We ran r2SCANh on CsLu2TaO6 (C2/m) and found that its V/N is 20.0 Å3/atom.
We ran r2SCAN meta-GGA on FeB-type MnB (Pnma) and found that its V/N is 8.3 Å3/atom. Measurements on MnB (Pnma) find a volume of 8.58 Å³/atom (diffraction).
We ran r2SCAN meta-GGA on TiP-type HfAs and found that its V/N is 19.8 Å3/atom.
When monoclinic W4S3Se5 (No. 6) (biaxial ε∥ = -1.6%, (001) plane) is calculated with PET-MAD-S 1.6+D3(BJ) (machine-learned potential), the V/N is 19.2 Å3/atom.